Calculated properties

Formula & Space group & System & Functional & Remark & Result & measured \\
\hline
AuNi4In & Cmmm & - & HSEsol & doubtful: it relaxed to a cell whose proportions differ from the given one's by over 8% & calculated bandgap energy 0.0 eV & - \\
FeSbSe & P21/c & O on Se's site, in the growth that favours it most & r2SCAN with HSE06 band edges & - & defect formation energy at the valence band maximum (q = +2) 0.54 eV; defect formation energy at the valence band maximum (q = +1) 1.19 eV & - \\
MgIr4Zn2Ge & P4/mmm & - & DFT-r2SCAN & - & ⟨ε$_{2}$^inter⟩ (800–2500 nm) 13 & - \\
KTlO$_{2}$ & R$\bar{3}$m & Mg incorporated on the Tl sublattice & r2SCAN with HSE06 band edges & further charges may be stable & ZPL energy for electron capture by the 0 charge state 1.21 eV; d$_{FC}$ (electron capture, initial charge state 0) 0.87 eV; mean energy of the phonons coupled to electron capture by a center of charge 0 45 meV; lower limit of the Huang-Rhys parameter for electron capture at q = 0 19.4; classical barrier for electron capture by multiphonon emission at a center of charge 0 0.03 eV & - \\
L12 CrPt3 & Pm-3m & - & DFT-r2SCAN & - & max. atomic-sphere spin moment m$_{s}$ 3.14 μB & ordered moment = 2.88 μB (for Cr, polarized neutron diffraction) \\
caesium arsenate & Pnma & - & DFT-r2SCAN & - & volume 24 A^3/atom & volume = 23.30 Å³/atom (diffraction) \\
BaAg$_{2}$Ga & R$\bar{3}$m & - & SevenNet-l3i5 (machine-learned potential) & - & E$_{f}$ -0.3 eV/atom & - \\
In$_{3}$GaSb$_{4}$ & I$\bar{4}$2m & - & DFT-HSE06 & - & calculated E$_{g}$^dir 0.314 eV; harmonic average of the effective mass of holes over crystal directions 0.047 m_0 & - \\